According to hybrid DFT (HSE06), Rb₃Y₂(BO₃)₃ (Pna2₁) has a computed band gap of 5.96 eV.

At the DFT (r2SCAN) level, ThCr2Si2-type BaRh₂As₂ shows a computed band gap of 0.00 eV.

At the hybrid DFT (HSE06) level, Fr₃RbK₂Bi₂ (P3m1) shows a computed band gap of 0.15 eV.

At the hybrid DFT (HSE06) level, Cs₂AgBiBr₆ double perovskite shows a computed band gap of 2.07 eV. When it is measured, the band gap is 2.1 eV (double perovskite, indirect, approximate).

At the hybrid DFT (HSE06) level, Sr3AlAs3 (Cmce) shows a computed band gap of 1.59 eV.

According to hybrid DFT (HSE06), K₃Tl₂AuO₂Te (P-4m2) has a computed band gap of 1.42 eV.

At the hybrid DFT (HSE06) level, Tl₂DyScS₄ (P2/m) (remark: 4f levels left out) shows a computed band gap of 1.49 eV.

According to hybrid DFT (HSE06), NaLiTeO₄ (I-4) has a computed band gap of 4.82 eV.

According to hybrid DFT (HSE06), LiCd₂GaSe₃S (Cm) (Cm order with 50% unlike pairs) has a computed band gap of 1.82 eV.

At the DD-RSH-CAM with spin-orbit coupling level, Li2Tl2SnTe4 (Fmm2) shows a computed band gap of 1.01 eV.

According to hybrid DFT (HSE06), Pb₄CmF₁₁ (R3m) has a computed band gap of 5.82 eV.

At the hybrid DFT (HSE06) level, Na₃Ba₄AgTe₃SeF₄ (Cm) shows a computed band gap of 3.07 eV.

According to hybrid DFT (HSE06), SeIBr (Cm) has a computed band gap of 1.54 eV.

At the r2SCAN+rVV10 level, DyErCl₆ (C2) (remark: 4f levels left out) shows a computed band gap of 5.13 eV.

At the hybrid DFT (HSE06) level, moganite (SiO₂) (-0.8% biaxial strain in the (010) plane) shows a computed band gap of 7.85 eV. As measured, unstrained SiO2 (phase not stated) has a band gap of 9.0 eV (indirect).

At the WC level, Hf₃CP (Cmcm) shows a computed band gap of 0.00 eV.

According to PBE0, elpasolite Cs₂NaBiCl₆ (on the r2SCAN+rVV10 structure) has a computed band gap of 5.39 eV. When it is measured, the optical gap is 3.1 eV (powder, diffuse reflectance).

According to HSE06+D3(BJ), AlGaSnI₆ (R3) has a computed band gap of 2.77 eV.

According to MS1, SrCuO2 (Cmcm) has a computed band gap of 0.00 eV. As measured, it has a band gap of 1.42 eV (single crystal, 300 K, polarized absorption).

According to hybrid DFT (HSE06), BaPd₂As₂ (C2/m) (at 3 GPa) has a computed band gap of 0.00 eV. In the lab, BaPd2As2 (P4/mmm) at ambient pressure shows a band gap of 0 eV (a metal, no gap).

According to DFT (r2SCAN), Ni₃Be₃P (R3m) has a computed band gap of 0.00 eV.

According to hybrid DFT (HSE06), TlMgGaI₂Br₄ (C2) (on the lattice of TlMgInI2Br4) has a computed band gap of 2.76 eV.

According to hybrid DFT (HSE06), Mg₂As (I4/mmm) has a computed band gap of 0.00 eV.

According to DFT-PBEsol, La₄P₃Sb (Cmmm) (on the lattice of Y4P3Sb) has a computed band gap of 0.00 eV.